First-principles data

r2SCAN with HSE06 band edges predicts that silicon-site boron in MgAl2SiN4 (I-42m) (at the allowed chemical potentials that minimize its formation energy) (remark: further charges may be stable) has a formation energy with Fermi level at valence band top (charge +1) of 2.06 eV, a formation energy with Fermi level at valence band top (charge 0) of 2.99 eV and a formation energy with Fermi level at valence band top (charge -1) of 4.72 eV.
r2SCAN predicts that Ca2BiNbO6 (Cmc21) has a shear modulus of 27.2 GPa, a Young's modulus of 71.2 GPa, a Poisson ratio of 0.31, a density of 5.15 g/cm³, a hydrostatic bulk modulus of 56.2 GPa and a universal anisotropy index of 2.4.
r2SCAN gives TiB (Cmcm) a wavelength (dip in reflectance) of 520 nm and a reflectance (dip in reflectance) of 40 %.
r2SCAN+rVV10 gives BaSrNiIr (R3m) a bulk over shear modulus of 2.80, a longitudinal sound speed of 2.52 km/s, a transverse sound speed of 1.24 km/s, a mean sound speed of 1.39 km/s, a Debye temperature of 131 K and a minimum lattice thermal conductivity of 0.28 W/(m K).
r2SCAN with HSE06 band edges predicts that lanthanum-site magnesium in lanthanum oxysulphate (C2/c) (at the allowed chemical potentials that minimize its formation energy) has a formation energy with Fermi level in mid gap of 0.54 eV.
r2SCAN gives Nb5W3 (P4/mmm) an interband ε2 (3 eV) of 20 and an interband ε2 (5 eV) of 26.
HSE06 gives KCo2CrCl8 (R-3) a computed band gap of 3.0 eV.
r2SCAN predicts that Te in place of N at the interface of ZrB2(0001) on GaN(0001) (2.85×10¹⁴ per cm²) (remark: carriers limit the shift; a lone dopant may differ; an idealized interface; this method failed its lab check on Si and Ge) has a shift of the electron barrier (doped less clean) of -0.67 eV.
r2SCAN gives CaN (C2/m) a mean phonon frequency (Ca) of 216 cm-1 and a mean phonon frequency (N) of 418 cm-1.
Stillinger-Weber (force field) gives Cd3HgSTe3 (P3m1) a lowest optical phonon at the zone centre (negative if imaginary) of 33.89 cm⁻¹.
r2SCAN gives Ba2AlTe3O12 (R-3m) an electrons per atom (filled shells, Ba 5p) of 6.0, a band centre from the Fermi level (filled shells, Ba 5p) of -14.72 eV, an electrons per atom (filled shells, Al 3p) of 0.6, a band centre from the Fermi level (filled shells, Al 3p) of -6.97 eV, an electrons per atom (filled shells, Te 5s) of 0.9 and a band centre from the Fermi level (filled shells, Te 5s) of -11.98 eV.
r2SCAN gives Eu3Al2P4 (C2/c) an elastic constant (C46) of 2.0 GPa.
r2SCAN+U predicts that InNpSnCl6 (P-31c) has a site moments (Np) of 3.71 μB.
r2SCAN's bands fitted to HSE06's (with spin-orbit coupling) predicts that 2H-BaNiO3 (P63/mmc) has a band gap of the bands used, in HSE06 with spin-orbit coupling of 3.20 eV.
r2SCAN predicts that D03 triiron silicide (-4.5% uniaxial strain parallel to [111]) has a net moment of 1.6 μB per atom. Experiment gives unstrained Fe3Si (Fm-3m) a saturation moment per atom of 1.2 μB (saturation magnetization).
HSEsol gives Ta2AuZn (P4/mmm) a bulk modulus of 195 GPa.
r2SCAN + SOC gives conduction-band electrons in Zn2Sn2As3N (C2) (remark: The undoped crystal's own electrons and holes change the coefficient by 10 μV/K or more up to 10¹⁸ per cm³ at 300 K, up to 10¹⁹ at 600 K and up to 10¹⁹ at 900 K, and the second set's often at heavier doping and lower temperature too. Those values hang on the gap, and on giving electrons and holes the same relaxation time. r2SCAN usually makes a gap too narrow. HSE06 gives these bands a gap of 0.27 eV) a Seebeck coefficient at 900 K (doping 1e+18 per cm³) of -54 μV/K, a Seebeck coefficient at 900 K (doping 1e+19 per cm³) of -86 μV/K and a Seebeck coefficient at 900 K (doping 1e+20 per cm³) of -108 μV/K.
r2SCAN+U+rVV10 gives amarantite (Fe2O(SO4)2·7H2O) an electron density of states mass of 12 m_e, an effective density of conduction states at 300 K of 1e+21 per cm³, a distance to the next conduction band of its spin of 0.07 eV, a distance to the conduction bottom of the other spin of 0.15 eV, a hole mass of 10 m_e and a hole density of states mass of 4.9 m_e.
r2SCAN gives Cd2SeTe(110) contacted by PdGe an interface energy of 0.62 J/m².
r2SCAN predicts that SmRuSi (P4/nmm) has a highest phonon frequency of 359 cm-1, a mean phonon frequency of 193 cm-1, a Debye temperature of the mean phonon frequency of 370 K, a widest phonon gap of 79 cm-1, a zero point energy of 35.8 meV/atom and an isochoric specific heat at 298 K of 0.245 J/(g K).
r2SCAN gives Zr2CoAu (P4/mmm) a resistivity times mean free path along worst axis of 31.5 ×10⁻¹⁶ Ω m².
r2SCAN+rVV10 predicts that Fe3Au8 (C2/m) (no spin) (remark: doubtful: the average over energy may be far from the value at the Fermi level itself, and can even change the other way) has a density of states within about 0.4 eV of the Fermi level of 1.499 states/eV per atom.
PBEsol gives SrNiZn2 (R3m) an elastic Debye temperature of 253.4 K.
r2SCAN gives orthorhombic lanthanum lutetium oxide ((001) in-plane biaxial strain of -1%) a longest distance from Lu to its first shell of neighbours of 2.209 Å and a strain normal to the (001) plane of 0.849 %.